r²SCAN+U+rVV10 and HSE06 gives cubic cesium manganese trichloride an electronic permittivity of 3.15, an ionic permittivity of 5.81, a refractive index of 1.78, a birefringence of 0.000, a reflectance below the gap of 0.078 and an electronic polarisability of 13.2 Å³ per formula unit. In the lab, CsMnCl3 (I, R-3m) shows a refractive index of 1.7197 (at 629 nm, along c).
r²SCAN+U and HSE06 predicts that NbCo<sub>2</sub>Sr<sub>3</sub>O<sub>9</sub> (space group C2) has an electronic permittivity of 8.26, an ionic permittivity of 52.8, a refractive index of 2.87, a birefringence of 1.149, a reflectance below the gap of 0.234 and an electronic polarisability of 30.7 Å³ per formula unit.
HSE predicts that germania (GeO<sub>2</sub>) (space group I-4m2) has an electronic permittivity of 2.41, a refractive index of 1.55, a birefringence of 0.002, a reflectance below the gap of 0.047 and an electronic polarisability of 3.92 Å³ per formula unit. Experiment gives GeO2 (P42/mnm) an electronic permittivity of 4.1 (in the basal plane). Experiment gives GeO2 (amorphous) a refractive index of 1.607 (at 589 nm). Experiment gives GeO2 (hexagonal, P3121) a size of the birefringence of 0.04.
HSE predicts that ZrPdBa<sub>2</sub>O<sub>6</sub> (space group Fm-3m) has an electronic permittivity of 5.73, a refractive index of 2.39, a birefringence of 0.000, a reflectance below the gap of 0.169 and an electronic polarisability of 20.1 Å³ per formula unit.